Zr13In3 (Amm2)
functional: r²SCAN
avg. Bader charge (Zr): 0.27 e
avg. Bader charge (In): -1.19 e

hexagonal potassium hexafluoromanganate
functional: r²SCAN+U
shear modulus G: 15.3 GPa
modulus of elasticity in tension: 39.1 GPa
lateral contraction ratio ν: 0.28
ρ_calc: 3.18 g/cm^3
hydrostatic bulk modulus: 29.0 GPa
universal anisotropic index: 0.04
experimental value: density 2.93 g/cm³ (hexagonal, pycnometry)

Ga7PAs6 (R3m)
functional: GGA-PBEsol
lowest optical-branch frequency at the BZ center (negative for an imaginary mode): 35.09 cm-1
Tr(κL)/3 at 300 K: 28.57 W/m·K
in-plane (⊥ c) lattice thermal conductivity at 300 K: 30.19 W/m·K
phonon thermal conductivity along the c-axis at 300 K: 25.31 W/m·K
directionally averaged lattice thermal conductivity at 300 K without isotope scattering: 29.07 W/m·K

FeS6F2 (P-1), (001) face, outermost layer S, subsurface S and S, from the bulk band edges
functional: r²SCAN+rVV10
surface electron affinity: 3.78 eV

InVO4 (Cmcm)
functional: r²SCAN
V/N: 13.6 Å^3/atom
experimental value: volume 13.53 Å³/atom (diffraction)

FeCoNi2B2 (Fmm2)
functional: r²SCAN
shear modulus G: 116 GPa
modulus of elasticity in tension: 304 GPa

TiVGeC (P-3m1)
functional: r²SCAN+DMFT at 600 K with a fixed double counting, paramagnetic
DMFT gap in the paramagnetic phase: 0.0 eV
mass enhancement m*/m from DFT+DMFT: 1.15
Sommerfeld coefficient γ per formula unit from DMFT: 3.8 mJ/(mol K²)
max. local √⟨m_z²⟩ (DMFT): 1.77 μB
maximum persistent local magnetic moment along one axis in the paramagnetic state (DMFT): 0.11 μB

ZnO(10-10) [P63mc] with a KPrO2(0001) [R-3m] overlayer
functional: r²SCAN+rVV10 with HSE06 band edges
remark: 4f levels left out
VBM of KPrO2 relative to ZnO: 1.85 eV
CBM of KPrO2 relative to ZnO: 4.35 eV